At the DFT-r2SCAN level, CdZn₃S₃Se (space group #8) shows a cell volume per atom of 21.6 A^3/atom.
At the optB88-vdW level, Mn5Pt (space group P-62m) shows a cell volume per atom of 11.5 A^3/atom.
According to DFT-r2SCAN, manganese disilicide (space group #123) has a cell volume per atom of 12.8 A^3/atom.
At the DFT-r2SCAN level, calcium-ferrite-type CaGa2O4 (space group Pnma) shows a cell volume per atom of 10.3 A^3/atom. As measured, CaGa2O4 (P21/c) has a volume of 13.29 Å³/atom (diffraction).
According to DFT-r2SCAN, 36H-silicon carbide (space group #156) (-0.75% biaxial strain in the (0001) plane) has a cell volume per atom of 10.2 A^3/atom. When unstrained SiC (P3m1) is measured, the volume is 10.33 Å³/atom (diffraction).
According to r²SCAN+rVV10, Ba₆Bi₂SbP (space group #14) has a cell volume per atom of 45.9 A^3/atom.
At the DFT-r2SCAN level, Zn₆GaAl₁₂ (space group #148) shows a cell volume per atom of 15.6 A^3/atom.
At the DFT-r2SCAN level, CeNiSiH2 (space group P63/mmc) shows a cell volume per atom of 11.6 A^3/atom.
At the r²SCAN+rVV10 level, Rb₇InGe₈Te₁₂ (space group #146) shows a cell volume per atom of 36.5 A^3/atom.
According to DFT-r2SCAN, a random alloy of Ti2Al0.75Ga0.25C (space group P63/mmc) has a cell volume per atom of 13.8 A^3/atom.
According to DFT-r2SCAN, Ag5Au2Ga2 (space group C2/m) has a cell volume per atom of 17.8 A^3/atom.
At the DFT-r2SCAN level, NaCu₃O₂ (space group #72) shows a cell volume per atom of 12.7 A^3/atom.
At the DFT-PBEsol level, HfTaIn₄ (space group #123) (+2% biaxial strain in the (001) plane) shows a cell volume per atom of 22.4 A^3/atom.
At the DFT-r2SCAN level, Ru₄GeSi₃ (space group #146) (at 2 GPa) shows a cell volume per atom of 13.2 A^3/atom.
At the vdW-DF3-opt2 level, xenon (space group #225) shows a cell volume per atom of 56.9 A^3/atom.
At the r²SCAN+rVV10 level, RbTlGe₂Cl₆ (space group #15) shows a cell volume per atom of 30.1 A^3/atom.
According to DFT (LDA), AgBS2 (space group C2/m) has a cell volume per atom of 16.9 A^3/atom.
At the DFT-r2SCAN level, B₃NO₆ (space group #5) shows a cell volume per atom of 21.4 A^3/atom.
At the DFT-PBEsol level, Nb₅Mn₃ (space group #123) shows a cell volume per atom of 14.8 A^3/atom.
At the PET-MAD-S 1.6 (machine-learned potential) level, Ag2CdZrS4 (space group I-42m) (-1% biaxial strain in the (100) plane) shows a cell volume per atom of 24.5 A^3/atom.
At the r²SCAN+D3(BJ)-ATM level, LaYLuF₃Br₆ (space group #8) shows a cell volume per atom of 29.5 A^3/atom.
At the DFT-r2SCAN level, MgNb (space group Pm-3m) shows a cell volume per atom of 18.8 A^3/atom.
According to r²SCAN+rVV10, ScP₂Se₆ (space group #146) has a cell volume per atom of 25.9 A^3/atom.
At the PET-OMat-S (machine-learned potential) level, LaPdHgGa₂ (space group #22) shows a cell volume per atom of 21.5 A^3/atom.
According to r²SCAN+D4, beryllium silicate (space group #148) has a cell volume per atom of 8.7 A^3/atom. As measured, it has a volume of 8.85 Å³/atom (diffraction).
According to DFT-PBEsol, Fe₂Rh₅Pd (space group #139) has a cell volume per atom of 13.2 A^3/atom.
At the r²SCANh level, KLiSn₂Te₃ (space group #194) shows a cell volume per atom of 32.8 A^3/atom.
At the DFT-r2SCAN level, Na₂GeTeS₄ (space group #82) shows a cell volume per atom of 23.4 A^3/atom.
At the BLYP level, CuAuAgIn (space group F-43m) shows a cell volume per atom of 19.1 A^3/atom.
According to DFT-r2SCAN, stannite Cu₂CdSnTe₄ (+2.25% uniaxial strain along [100]) has a cell volume per atom of 30.4 A^3/atom.
At the DFT-r2SCAN level, Ag₅SnSe₆ (space group #12) shows a cell volume per atom of 21.8 A^3/atom.
At the DFT-r2SCAN level, KIn(BF₄)₂ (space group #147) shows a cell volume per atom of 17.1 A^3/atom.